Calculated properties

Within r²SCAN+rVV10, K2ScNpTe4 (space group P2/m) is found to have a calculated VBM–CBM gap of 0.65 eV.
Mg2CdO3 (space group P-3m1) was studied in HSE06, where its calculated VBM–CBM gap equals 3.68 eV.
Rb4Pd2As3P (space group Pm) was studied in PBEsol, where its calculated VBM–CBM gap equals 0.73 eV.
Cu2ZrTe2Se (space group C2/m) was studied in HSE06, where its calculated VBM–CBM gap equals 0.81 eV.
Within HSE06, FeNi (space group Pmma) is found to have a calculated VBM–CBM gap of 0.00 eV.
Within PBEsol, the (100) surface of K2CuNbSe4 (space group Fddd) (4.3 Å film) (remark: doubtful: a missing or small moment may come from starting with too little spin, or none) is found to have a calculated VBM–CBM gap of 0.00 eV.
Sb16Se21S3 (space group P-1) was studied in HSE06+D3, where its calculated VBM–CBM gap equals 1.42 eV.
TiSnS3 (space group P21/m) was studied in HSE06, where its calculated VBM–CBM gap equals 0.00 eV.
NbZn2Ga (space group P4/mmm) (-1.5% uniaxial strain along [100]) was studied in r2SCAN, where its calculated VBM–CBM gap equals 0.00 eV.
Within mBJ, Cu3VO4 (space group I-42m) is found to have a calculated VBM–CBM gap of 0.72 eV. As measured, it has an optical gap of 1.17 eV (roughly, at an unstated temperature, by diffuse reflectance, on a powder).
NbOCl2 (space group C2) was studied in HSE06, where its calculated VBM–CBM gap equals 1.85 eV.
Ru2TiSn (space group P4/mmm) was studied in HSE06, where its calculated VBM–CBM gap equals 0.00 eV.
A (010)-oriented film of MgTiAu4 (about 9 Å thick ({001} on the underlying tetragonal axes), with Hg for the outermost Au) was studied in vdW-DF-cx, where its calculated VBM–CBM gap equals 0.00 eV.
Cs2SnVBr6 (space group Fm-3m) was studied in r²SCAN+U+rVV10, where its calculated VBM–CBM gap equals 2.50 eV.
1T-HfS2 (+1.5% biaxial strain in the (0001) plane) was studied in mBEEF, where its calculated VBM–CBM gap equals 1.51 eV. Measurements on unstrained HfS2 (P-3m1) find a band gap of 2.0 eV (indirect).
Within r2SCAN, Sc2AlGeC (space group P4/mmm) is found to have a calculated VBM–CBM gap of 0.00 eV.
CoNiSi4 (space group P4/mmm) was studied in r2SCAN, where its calculated VBM–CBM gap equals 0.00 eV.
MgCd4S3Te2 (space group R3m) (on the lattice of MgZn4S3Te2) was studied in TASK, where its calculated VBM–CBM gap equals 1.69 eV.
Within r²SCAN+U, Mn2Pt2O7 (space group Fd-3m) is found to have a calculated VBM–CBM gap of 0.00 eV.
RhBiSe (space group P213) (+1% biaxial strain in the (111) plane) was studied in sX-LDA, where its calculated VBM–CBM gap equals 0.40 eV.
Cs4H4TeS3 (space group Cm) was studied in optB86b-vdW, where its calculated VBM–CBM gap equals 1.37 eV.
Within HSE06, LaAsOSe2 (space group P4/nmm) is found to have a calculated VBM–CBM gap of 0.51 eV.
C4H6CdN8S2 (space group P21/c) was studied in HSE06, where its calculated VBM–CBM gap equals 4.26 eV.
Within G0W0 with spin-orbit coupling, LaIrS3 (space group Pnma) is found to have a calculated VBM–CBM gap of 1.52 eV.